First-principles data

According to r2SCAN meta-GGA, Pd3AuSn2 in P-3m1, No. 164 has a bulk resistivity times mean free path along the axis where the product is largest of 16.1 ×10⁻¹⁶ Ω m². According to r2SCAN meta-GGA, Mg3PdO2(BO3)2 in C2/m, No. 12 has a second-order elastic constant C46 of -8.6 GPa. According to r2SCAN+rVV10, ZnIn4P4S in R3m (at 300 K) has a frequency below which phonons contribute 50% of κ_L of 43 1/cm and a frequency below which phonons contribute 90% of κ_L of 84 1/cm. Measurements on WSe2 (P63/mmc) find a volume of 20.26 Å³/atom (diffraction). At the r2SCAN+rVV10 level, WSe2 in P31m, No. 157 shows a V/N of 21.5 Å^3/atom. According to r2SCAN+rVV10, amorphous Hf34Al31Si29La6 oxynitride with 13% N (remark: a learned potential made the glass) has a Cahill-Watson-Pohl minimum thermal conductivity at T = 300 K of 1.0 W m⁻¹ K⁻¹, a high-temperature k_min from the Cahill model of 1.2 W m⁻¹ K⁻¹, a speed of sound (longitudinal) of 5.55 km/s and a v_T of 3.04 km/s. At the PET-OMAD-S (machine-learned potential) level, K2CdSiS4 in I-42m, No. 121 shows a second-order elastic constant C44 of 7.94 GPa, a ν_H of 0.293, a longitudinal wave velocity of the polycrystalline aggregate of 3.821 km/s, a shear sound speed (polycrystalline) of 2.067 km/s and an elastic Debye temperature θ_D of 240.2 K. According to MS2, WMoO6 in R3m, No. 160 (remark: doubtful) has a reciprocal of the direction-averaged inverse hole effective mass of 1.700 m₀. At the r2SCAN + SOC level, hole carriers in Mg2TaN3 in C2/m, No. 12 shows a thermoelectric power at 900 K and a carrier density of 1e+18 cm⁻³ of 736 uV/K, a thermoelectric power at 900 K and a carrier density of 1e+19 cm⁻³ of 539 uV/K, a thermoelectric power at 900 K and a carrier density of 1e+20 cm⁻³ of 346 uV/K and a thermoelectric power at 900 K and a carrier density of 1e+21 cm⁻³ of 174 uV/K. At the BEEF-vdW level, Hf3TiCN3 in P4/mmm, No. 123 shows a V/N of 11.5 Å^3/atom. According to GGA-PBEsol, BaCaCuIn in R3m, No. 160 has an E_form of -0.18 eV atom⁻¹. At the r2SCAN meta-GGA level, Mg2TiRh5B2 in P4/mbm, No. 127 shows a nearest-neighbour bond length d(Rh–B) of 2.16 Å, a nearest-neighbour bond length d(Ti–Rh) of 2.59 Å and a nearest-neighbour bond length d(Mg–B) of 2.66 Å. At the HSE06 hybrid DFT level, LiAuH2 in R-3m, No. 166 (-3% [11-20] uniaxial strain) shows a calculated VBM–CBM gap of 0.62 eV. According to r2SCAN meta-GGA, MgIr2Si2 in P4/nmm, No. 129 has a small-sphere absorption in water over the 400–700 nm range of 15 μm²/μm³ and a small-sphere absorption in water over the 700–1350 nm range of 5.4 μm²/μm³. At the r2SCAN meta-GGA level, La2Ni4CoSi3 in P-4m2 (+1.8% shear strain between [100] and [001]) shows a net magnetization of 0.23 μB/atom. At the r2SCAN+rVV10 level, NbOI3 in C2, No. 5 shows a calculated direct gap E_g,dir with spin-orbit coupling included of 0.96 eV. According to r2SCAN meta-GGA, Ca2SiO4 in C2/c, No. 15 has an effective hole mass along a direction 11° from the a axis of 2.6 m₀, a hole effective mass along the b axis of 5.7 m₀ and a valence-band hole effective mass at an angle of 11° to the reciprocal axis c* of 6.4 m₀. In the lab, BaNbO3 (Pm-3m) shows a volume of 13.18 Å³/atom (diffraction). At the r2SCAN+rVV10 level, BaNbO3 in P63/mmc shows a V/N of 14.0 Å^3/atom. According to r2SCAN meta-GGA, the (112) surface of RbAu3Sn4 in P4/mmm, No. 123 has a specific surface energy of 0.39 J/m^2. When TiRh (P4/mmm) is measured, the volume is 14.95 Å³/atom (diffraction). At the BLYP level, TiRh in P4/mmm, No. 123 shows a V/N of 15.6 Å^3/atom. According to GGA-PBEsol, MgZnO2 in P-6m2, No. 187 (+1.6% [1-100] uniaxial strain) has a lowest zone-center optical phonon frequency (negative if imaginary) of 196.1 1/cm, an average lattice thermal conductivity at 300 K of 25.57 W m⁻¹ K⁻¹, a phonon thermal conductivity perpendicular to the c-axis at 300 K of 21.92 W m⁻¹ K⁻¹, a c-axis phonon thermal conductivity κ_ph at T = 300 K of 32.89 W m⁻¹ K⁻¹ and an average κ_L at 300 K (isotopically pure) of 26.51 W m⁻¹ K⁻¹. At the r2SCAN meta-GGA level, NbW7 in P4/mmm, No. 123 shows a G of 145 GPa, an elastic modulus of 376 GPa, a Poisson's coefficient ν of 0.29, a ρ_calc of 17.8 g/cm³, a bulk modulus −V(∂P/∂V) of 300 GPa and a Ranganathan–Ostoja-Starzewski anisotropy index of 0.06. According to r2SCAN meta-GGA, Ta2CrSi6 in C222, No. 21 has a V/N of 13.7 Å^3/atom. According to r2SCAN+rVV10, BaPtSb in P-6m2 has a K_0 of 67 GPa. At the r2SCAN meta-GGA level, MgRhSn in P-62m, No. 189 shows an interband part of Im ε(ω) at a photon energy of 0.5 eV of 68, an interband part of Im ε(ω) at a photon energy of 0.75 eV of 51, an interband part of Im ε(ω) at a photon energy of 1 eV of 27, an interband part of Im ε(ω) at a photon energy of 1.25 eV of 22, an interband part of Im ε(ω) at a photon energy of 1.5 eV of 17 and an interband part of Im ε(ω) at a photon energy of 2 eV of 14.